With GGA-PBEsol, we obtain for the cadmium beryllium zinc sulfide CdBeZn2S4 (No. 160) a volume of 19.2 Å³ per atom.

Calculations on intermetallic Ba2CaAu4Ga3 (No. 115) with r²SCAN yield a volume of 24.6 Å³ per atom.

With r²SCAN, we obtain for intermetallic Y2AuSn (No. 11) a volume of 26.0 Å³ per atom.

Calculations on the yttrium manganese arsenide Y6MnAs2 (No. 189) with r2SCAN+rVV10 yield a volume of 25.5 Å³ per atom.

Calculations on As3Au4Ba2Ca2P (No. 8) (P = 3 GPa) with PET-MAD-S 1.6 (machine-learned potential) yield a volume of 23.3 Å³ per atom.

Calculations on GeMo2O6 (Pnnm) with r2SCAN+U yield a volume of 10.8 Å³ per atom.

Calculations on Ge4MgO12Zn3 (No. 5) with r²SCAN yield a volume of 11.1 Å³ per atom.

With HSE, we obtain for ordered Ga0.5Al1.5O3 (No. 2) a volume of 9.6 Å³ per atom.

Calculations on Co2CuPtRu2Si6 (Pm) with r²SCAN yield a volume of 13.9 Å³ per atom.

With r²SCAN, we obtain for Y2Zn4Al3 (Cmce) a volume of 18.4 Å³ per atom.

With rev-vdW-DF2, we obtain for Ga4TeS3 (C2/m) (P1 order with 44% unlike pairs) a volume of 24.2 Å³ per atom.

With PET-MAD-S 1.6 (machine-learned potential), we obtain for GeSb4SiZn2 (No. 82) a volume of 28.0 Å³ per atom.

Calculations on intermetallic Mg2Sc2Cu (No. 139) with GGA-PBEsol (remark: doubtful: it relaxed to a cell whose proportions differ from the given one's by over 8%) yield a volume of 20.3 Å³ per atom.

Calculations on YIn2N3 (Pnnm) with r²SCAN yield a volume of 15.2 Å³ per atom.

Calculations on ordered Ta5Mo0.5W0.5 (No. 12) with r²SCAN yield a volume of 17.6 Å³ per atom.

With SOGGA, we obtain for the strontium gold antimonide Sr2AuSb (No. 225) a volume of 29.0 Å³ per atom.

Calculations on Ba2Bi3LiO12Sr2 (No. 69) with MACE-MPA-0+D3(BJ) (machine-learned potential) yield a volume of 15.1 Å³ per atom.

Calculations on the copper hafnium oxide CuHf2O5 (No. 4) with r²SCAN yield a volume of 11.3 Å³ per atom.

With PET-OMat-S (machine-learned potential), we obtain for the platinum telluride Pt3Te2 (No. 155) (under biaxial strain of +1.5% in the (11-20) plane) a volume of 22.0 Å³ per atom.

Calculations on the strontium tin nitride Sr4SnN4 (No. 2) with r²SCAN yield a volume of 19.3 Å³ per atom.

Calculations on intermetallic Ta2WAu (No. 129) with r²SCAN yield a volume of 17.2 Å³ per atom.

Calculations on Heusler AlMn2V with r2SCAN+rVV10 yield a volume of 13.7 Å³ per atom.

With r2SCAN+rVV10, we obtain for Ba2SrIn2Sb4 (C2/m) a volume of 35.1 Å³ per atom.

With r2SCAN+D3(BJ), we obtain for the scandium tin oxide Sc3SnO2 (No. 194) a volume of 14.5 Å³ per atom.

With r²SCAN, we obtain for C3Ga2N3V8 (No. 164) a volume of 10.4 Å³ per atom.

With r²SCAN, we obtain for the copper zirconium oxide CuZrO3 (No. 14) a volume of 11.2 Å³ per atom.

With PET-OMAD-S (machine-learned potential), we obtain for the titanium platinum tin silicide Ti2Pt2SnSi (No. 115) a volume of 18.0 Å³ per atom.

With r²SCAN, we obtain for CeHf3N4 (R-3m) a volume of 12.5 Å³ per atom.

Calculations on Cu2HgSnTe4 (Pc) (no spin) with r2SCAN+rVV10 yield a volume of 29.7 Å³ per atom.

With optB86b-vdW, we obtain for O3S (No. 14) a volume of 13.0 Å³ per atom. Experiment gives it a volume of 13.78 Å³/atom (diffraction).

With r2SCAN+U, we obtain for La5V2O12 (C2) a volume of 15.1 Å³ per atom.

With GGA-PBEsol, we obtain for Na2O6SnTe (No. 146) a volume of 13.2 Å³ per atom. As measured, Na2O6SnTe (P21/c) has a volume of 11.35 Å³/atom (diffraction).